1. Bi2CuMnO6 (C2): r²SCAN+U and HSE06 elastic stiffness C46 -3.5 GPa
2. hexagonal Rh6LaGeAs3 (P-6m2, hexagonal): r2SCAN elastic stiffness C11 295 GPa, elastic stiffness C12 130 GPa, elastic stiffness C13 146 GPa, elastic stiffness C33 265 GPa, elastic stiffness C44 56.1 GPa
3. rutile-type nickel difluoride: r²SCAN+U elastic stiffness C11 146 GPa, elastic stiffness C12 117 GPa, elastic stiffness C13 94.9 GPa, elastic stiffness C33 221 GPa, elastic stiffness C44 45.6 GPa, elastic stiffness C66 103 GPa [measured: C11 145 GPa (300 K, ultrasonic pulse superposition), C12 110.4 GPa (300 K, ultrasonic pulse superposition), C13 90.9 GPa (300 K, ultrasonic pulse superposition), C33 220.8 GPa (300 K, ultrasonic pulse superposition), C44 46.5 GPa (300 K, ultrasonic pulse superposition), C66 99.4 GPa (300 K, ultrasonic pulse superposition)]
4. Y6ON5 (C2/m): r2SCAN elastic stiffness C44 126 GPa, elastic stiffness C55 125 GPa, elastic stiffness C66 124 GPa, elastic stiffness C15 -2.6 GPa, elastic stiffness C25 3.1 GPa, elastic stiffness C35 0.4 GPa
5. cubic Au3Sr2Ba2 (I213, cubic): r2SCAN elastic stiffness C11 51.8 GPa, elastic stiffness C12 16.7 GPa, elastic stiffness C44 5.8 GPa
6. Co5Ga3 (Cmmm): r2SCAN elastic stiffness C11 263 GPa, elastic stiffness C12 155 GPa, elastic stiffness C13 159 GPa, elastic stiffness C22 335 GPa, elastic stiffness C23 79.9 GPa, elastic stiffness C33 345 GPa
7. monoclinic AgPt2IrBa8 (P2/m, monoclinic): r2SCAN elastic stiffness C11 30.7 GPa, elastic stiffness C12 14.3 GPa, elastic stiffness C13 18.6 GPa, elastic stiffness C22 35.6 GPa, elastic stiffness C23 17.5 GPa, elastic stiffness C33 31.3 GPa
8. cubic TiCu6GeS8 (F-43m, cubic): r2SCAN elastic stiffness C11 104 GPa, elastic stiffness C12 76.9 GPa, elastic stiffness C44 32.3 GPa
9. CsTi(C2O4)2·5H2O (P21/m): r²SCAN+U+rVV10 elastic stiffness C44 19.6 GPa, elastic stiffness C55 16.2 GPa, elastic stiffness C66 11.5 GPa, elastic stiffness C15 -2.1 GPa, elastic stiffness C25 -7.8 GPa, elastic stiffness C35 -12.0 GPa
10. monoclinic GaV8C4 (C2/m, monoclinic): r2SCAN elastic stiffness C11 405 GPa, elastic stiffness C12 118 GPa, elastic stiffness C13 125 GPa, elastic stiffness C22 401 GPa, elastic stiffness C23 135 GPa, elastic stiffness C33 383 GPa
11. triclinic Nb2Li6O7 (P-1, triclinic): r2SCAN elastic stiffness C45 -9.3 GPa, elastic stiffness C46 -5.0 GPa, elastic stiffness C56 1.1 GPa
12. orthorhombic CsNa3P4O12·4H2O (Imm2, orthorhombic): r2SCAN elastic stiffness C11 74.0 GPa, elastic stiffness C12 18.8 GPa, elastic stiffness C13 16.9 GPa, elastic stiffness C22 64.5 GPa, elastic stiffness C23 14.2 GPa, elastic stiffness C33 42.9 GPa